First-principles data

Task: estimate the r2SCAN result for Zn₃Cu₆Ge (space group P2₁/m, No. 11).
Answer: average Bader volume of Cu 12.2 Å³, average Bader volume of Zn 12.2 Å³ and average Bader volume of Ge 15.0 Å³

Task: estimate the r2SCAN+rVV10 shifted to the HSE06 gap result for UBi₂Tl₂Se₆ (space group C2/m, No. 12).
Answer: n∞ 2.99, high-frequency dielectric constant ε∞ 8.93, n at 589 nm 3.34, birefringence in the long-wavelength limit 0.162, birefringence value (Δn) at λ = 589 nm 0.271 and direct absorption onset at α = 1 μm⁻¹ 2.06 eV

Q: What does HSE06 + spin-orbit coupling give for conduction-band electrons in ScAu₃O₆ (space group P1̄, No. 2)?
A: The S (300 K, doping 1e+18 cm⁻³) is -703 μV/K, the S (300 K, doping 1e+19 cm⁻³) is -504 μV/K, the S (300 K, doping 1e+20 cm⁻³) is -308 μV/K and the S (300 K, doping 1e+21 cm⁻³) is -122 μV/K.

Task: estimate the r2SCAN with HSE06 band edges result for Sn on Sb's site in BiSnSbO6 (space group P312).
Answer: trap level Et − Ev (0/−) 0.02 eV and trap depth Ec − Et (0/−) 3.43 eV

Q: What does r2SCAN give for ZnPd₃Ca₂As₄ (space group P4̄m2, No. 115)?
A: The theoretical density is 6.62 g/cm3.

Q: What does r2SCAN give for Ni₂CeGe₂ (space group I4/mmm, No. 139)?
A: The occupation n_4s per Ge atom is 1.4, the band center ε_4s − EF of occupied Ge states is -9.13 eV, the occupation n_4p per Ge atom is 3.0 and the band center ε_4p − EF of occupied Ge states is -3.27 eV.

Q: What does r2SCAN+rVV10 give for amorphous 38.9ZrO₂-29.2TiO₂-23.8HfO₂-8.1Y₂O₃ (mol%) (remark: a learned potential made the glass; this method failed its lab check; its conductivities tend to be low)?
A: The Allen–Feldman thermal conductivity κAF at T = 600 K is 1.11 W/(m K).

Task: estimate the HSE06 result for NaPuH₂F₆ (space group P2₁/c, No. 14).
Answer: theoretical minimum direct band gap 3.83 eV

Task: estimate the PBEsol result for Ga₇InAs₈ (space group R3m, No. 160).
Answer: frequency of the lowest Γ-point optical mode (negative values denote imaginary frequencies) 28.51 cm⁻¹, average lattice thermal conductivity at 300 K 18.41 W/(m K), phonon thermal conductivity perpendicular to the c-axis at 300 K 20.67 W/(m K), lattice thermal conductivity parallel to c (300 K) 13.90 W/(m K) and Tr(κL)/3 at 300 K with zero isotopic mass variance 18.64 W/(m K)

Task: estimate the r2SCAN+rVV10 result for rhodium tetrafluoride (RhF₄) (space group Cmmm, No. 65).
Answer: me* (DOS) 22 mₑ, effective density of states in the conduction band at 300 K 2.6e+21 cm⁻³, spacing of the two lowest conduction bands in the spin channel of the CBM 0.73 eV, effective mass (holes) 5.0 mₑ, mdh* 4.5 mₑ and effective valence band density of states (300 K) 2.4e+20 cm⁻³

Q: What does r2SCAN+rVV10 give for cubic Pt (111) on rhombohedral MgCN₂ (011̄2)?
A: The minimum atom–atom distance between film and substrate is 2.16 Å and the interface dipole barrier is 1.39 eV.

Q: What does PBEsol give for PbTa2O6 (space group P4/mmm) (remark: without LO-TO splitting)?
A: The highest optical phonon frequency at Γ is 875 cm⁻¹.

Task: estimate the r2SCAN result for barium zirconium borate (BaZr(BO₃)₂) (space group R3̄c, No. 167).
Answer: me* (DOS) 1.7 mₑ, effective density of states in the conduction band at 300 K 5.5e+19 cm⁻³, splitting between the lowest and second-lowest conduction bands 0.00 eV, effective mass (holes) 3.2 mₑ, mdh* 3.5 mₑ and effective valence band density of states (300 K) 1.6e+20 cm⁻³

Q: What does r2SCANh give for CuAlAs2 (space group P-421m)?
A: The high-frequency dielectric constant ε∞ is 11.98, the lowest zone-center optical phonon frequency is 71 cm⁻¹ and the maximum zone-center phonon frequency with LO-TO splitting is 361 cm⁻¹.

Q: What does PET-OMAD-S (machine-learned potential) give for Zn₂Cd₂Se₃Te (space group Pm, No. 6) (+2.25% shear deformation between [001] and [010])?
A: The frequency of the lowest Γ-point optical mode (negative values denote imaginary frequencies) is 32.64 cm⁻¹.

Task: estimate the r2SCAN result for Sc₃Sb₂Se (space group Immm, No. 71).
Answer: intermediate-to-maximum principal plasma frequency ratio 0.98, solar absorption efficiency of a flat surface 59 %, visible light transmittance of a film 10 nm thick 35 %, −ε1/ε2 at 633 nm 0.00, reflectivity R(λ = 633 nm) 38 % and polarised reflectance contrast ΔR at 633 nm 1 points

Q: What does PET-MAD-S 1.6+D3(BJ) (machine-learned potential) give for ruthenium tetroxide (RuO₄) (space group I4̄2m, No. 121) (external pressure of 6 GPa)?
A: The frequency of the lowest Γ-point optical mode (negative values denote imaginary frequencies) is 156.7 cm⁻¹.

Q: What does PET-OMat-S (machine-learned potential) give for ZrHf₂GeO₈ (space group I4̄2m, No. 121)?
A: The mean atomic volume is 11.1 Å³/atom.

Q: What does HSE06 give for diffusion of interstitial Mn in zinc blende boron arsenide (1+ charge state, unpaired electrons: 4) (remark: this method missed its lab check)?
A: The activation energy for 3D migration is 1.54 eV.

Q: What does r2SCAN give for Ga₃Rh₄Mg (space group R3̄m, No. 166)?
A: The plasma energy ħω_p along a is 4.7 eV and the ħω_p,c is 4.5 eV.

Task: estimate the PBEsol result for BiInRbH (space group P3m1, No. 156) (cell parameters taken from RbGaBiH).
Answer: hole eff. mass (directional harmonic avg.) 0.068 mₑ, Hill-averaged shear modulus GH 14.48 GPa, Hill-averaged Young's modulus 37.80 GPa, C11 74.76 GPa and C12 32.37 GPa

Task: estimate the PBEsol result for YFe2N6 (space group P6/mmm).
Answer: theoretical density 5.595 g/cm3, average nearest-neighbor distance ⟨dNN⟩ 1.574 Å, unit-cell parameter a 5.158 Å, c-axis length 3.667 Å and ⟨d⟩ from the N site to its 2 NNs 1.595 Å

Q: What does PBE+U give for cubic cobalt(II,III) oxide?
A: The mean atomic volume is 9.7 Å³/atom.
When it is measured, the volume is 9.43 Å³/atom (301 K, diffraction).

Q: What does r2SCAN+D3(BJ)-ATM give for a Mg-for-P substitution in a sheet of AgP₂VS₆ (substituted fraction x = 1/4) (remark: not the ground state)?
A: The net spin magnetization integrated over the cell is 3 μ_B and the maximum atom-resolved spin moment is 1.819 μ_B.

Task: estimate the HSEsol result for Si₂SnGe (space group Cc, No. 9) (-1% strain applied along the [001] axis).
Answer: theoretical band gap 0.82 eV

Task: estimate the r2SCAN result for Mn₃Dy₂Si₅ (space group P4/mnc, No. 128).
Answer: average Bader volume of Dy 15.5 Å³, average Bader volume of Mn 12.3 Å³ and average Bader volume of Si 17.3 Å³

Q: What does LDA give for Cd₂CaAs₂ (space group P3̄m1, No. 164) (remark: without LO-TO splitting)?
A: The highest optical phonon frequency at Γ is 192 cm⁻¹.

Q: What does r2SCAN give for CuHf₂As (space group P2₁/m, No. 11)?
A: The reflectivity (450 nm) is 42 %, the reflectivity (550 nm) is 40 %, the reflectivity (633 nm) is 43 % and the reflectivity (650 nm) is 43 %.

Task: estimate the r2SCAN result for NiTa₂B₂ (space group Immm, No. 71).
Answer: occupation n_5d per Ta atom 4.0, band center ε_5d − EF of occupied Ta states -3.02 eV, occupation n_3d per Ni atom 8.7, band center ε_3d − EF of occupied Ni states -2.75 eV, occupation n_2p per B atom 2.6 and band center ε_2p − EF of occupied B states -4.20 eV

Task: estimate the r2SCAN + spin-orbit coupling result for C₁₄H₈N₂S₂ (space group P2₁/c, No. 14).
Answer: energy separation of the spin-split valence bands 0.00 meV, valence-band spin-splitting coefficient α 0.00 eV Å, energy separation of the spin-split conduction bands 0.00 meV and SOC-induced spin-splitting parameter α (conduction band) 0.00 eV Å

Q: What does r2SCAN+rVV10 shifted to the HSE06 gap give for cesium astatide (CsAt) (space group Pm3̄m, No. 221)?
A: The n∞ is 1.93, the high-frequency dielectric constant ε∞ is 3.72, the n at 589 nm is 2.00, the Abbe's number is 20, the direct absorption onset at α = 1 μm⁻¹ is 4.01 eV and the theoretical energy difference ΔE (absorption onset minus band gap) is 0.16 eV.

Task: estimate the r2SCAN result for Al₃V₄Ti₂C₃ (space group C2/c, No. 15).
Answer: mean imaginary dielectric constant ε₂ due to interband transitions at wavelengths of 800 to 2500 nm 30